First-principles data

DFT (r2SCAN) run on La3Mg2Au3Al (Amm2) finished: convex hull distance ΔE_hull = 6 meV/atom, cohesion energy = 3.97 eV/atom, total DOS at the Fermi energy = 0.69 per eV per atom, bare Sommerfeld coefficient = 14.58 mJ/(mol K²), calculated density = 8.09 g/cm3, formation enthalpy with spin-orbit coupling = -0.765 eV/atom
DFT (r2SCAN) run on EuFe4Al8 (I4/mmm) finished: vibrational contribution to the entropy at 50 K = 13 J/(mol K), vibrational contribution to the entropy at 100 K = 72 J/(mol K), vibrational contribution to the entropy at 200 K = 211 J/(mol K), vibrational contribution to the entropy at 298 K = 318 J/(mol K), vibrational contribution to the entropy at 600 K = 532 J/(mol K), vibrational contribution to the entropy at 1000 K = 694 J/(mol K)
DFT (r2SCAN) run on Ag3In in which gallium replaces 2 of 5 indium atoms finished: (V_compound − V_elements)/V_elements = -5.47 %, enthalpy of formation from the elements = -0.0117 eV/atom, decomposition energy (compound minus competing phases) = 0.019 eV/atom
DFT (r2SCAN) run on Pd3Cu7 (C2/m) finished: convex hull distance ΔE_hull = 4 meV/atom, cohesion energy = 4.06 eV/atom, total DOS at the Fermi energy = 0.30 per eV per atom, bare Sommerfeld coefficient = 7.1 mJ/(mol K²), calculated density = 10.09 g/cm3
r²SCAN+U run on Ba3CrHf2O9 (C2/m) finished: Cv (T = 50 K) = 60 J/(mol K), Cv (T = 100 K) = 148 J/(mol K), Cv (T = 200 K) = 258 J/(mol K), Cv (T = 298 K) = 308 J/(mol K), Cv (T = 600 K) = 354 J/(mol K), Cv (T = 1000 K) = 366 J/(mol K)
DFT (r2SCAN) run on Sr3Ag2Sn (Cmmm) finished: convex hull distance ΔE_hull = 98 meV/atom, cohesion energy = 2.82 eV/atom, total DOS at the Fermi energy = 0.34 per eV per atom, bare Sommerfeld coefficient = 4.80 mJ/(mol K²), calculated density = 5.36 g/cm3, formation enthalpy with spin-orbit coupling = -0.421 eV/atom
DFT (r2SCAN) run on Sr2NiAl4Ge2 (I4/mmm) finished: convex hull distance ΔE_hull = 1 meV/atom, cohesion energy = 3.93 eV/atom, total DOS at the Fermi energy = 0.19 per eV per atom, bare Sommerfeld coefficient = 4.14 mJ/(mol K²), calculated density = 4.37 g/cm3
self-consistent phonons (a learned potential corrected by r²SCAN, on DFT's structure as the potential relaxed it when warm) run on ordered AgIn0.5Ga0.5S2 (I-4) finished: S_vib (300 K, SCPH, r2SCAN-corrected MLIP) = 143.6 J/(mol K), F_vib(300 K, SCPH, r2SCAN-corrected MLIP) = -27.8 meV/atom, volume at 300 K from SCPH with an r2SCAN-corrected machine-learned potential = 23.22 Å^3/atom, anharmonicity measure σ at 300 K from SCPH with an r2SCAN-corrected potential = 0.281
PBEsol+DMFT run on ReCoIn (I4mm) finished: electronic specific heat coefficient = 11.043 mJ/(mol K²)
PBEsol+DMFT run on Pd3NiSb8(0001) surface (R-3), film 7.4 angstroms in thickness finished: electronic specific heat coefficient = 27.78 mJ/(mol K²)
DFT (r2SCAN) run on YTa2Fe9 (R-3m) finished: convex hull distance ΔE_hull = 7 meV/atom, cohesion energy = 5.21 eV/atom, total DOS at the Fermi energy = 0.49 per eV per atom, bare Sommerfeld coefficient = 13.9 mJ/(mol K²), calculated density = 9.52 g/cm3, formation enthalpy with spin-orbit coupling = -0.044 eV/atom
DFT (r2SCAN) run on magnesium-zinc metallic glass (70 at.% Mg and 30 at.% Zn) (remark: a learned potential made the glass; some cells are partly ordered) finished: D(EF) = 0.35 per eV per atom, γ_bare = 0.99 ×10⁻⁴ k_B/K per atom
DFT (r2SCAN) run on NbS (P-6m2) finished: Cv (T = 50 K) = 6.4 J/(mol K), Cv (T = 100 K) = 21.2 J/(mol K), Cv (T = 200 K) = 38.0 J/(mol K), Cv (T = 298 K) = 43.8 J/(mol K), Cv (T = 600 K) = 48.2 J/(mol K), Cv (T = 1000 K) = 49.2 J/(mol K)
PBEsol+DMFT run on SmCoSb2 (P4/nmm) finished: electronic specific heat coefficient = 17.744 mJ/(mol K²)
DFT (r2SCAN) run on PrPO4 (P21/c) finished: Cv (T = 50 K) = 16.2 J/(mol K), Cv (T = 100 K) = 44.4 J/(mol K), Cv (T = 200 K) = 79.2 J/(mol K), Cv (T = 298 K) = 100.2 J/(mol K), Cv (T = 600 K) = 130.2 J/(mol K), Cv (T = 1000 K) = 141.6 J/(mol K); vs experiment: heat capacity = 106 J/(mol K) (298 K, low-temperature calorimetry)
DFT (r2SCAN) run on ScHf2P2 (P4/mbm) finished: convex hull distance ΔE_hull = 107 meV/atom, cohesion energy = 5.93 eV/atom, total DOS at the Fermi energy = 0.39 per eV per atom, bare Sommerfeld coefficient = 4.60 mJ/(mol K²), calculated density = 8.88 g/cm3, formation enthalpy with spin-orbit coupling = -1.228 eV/atom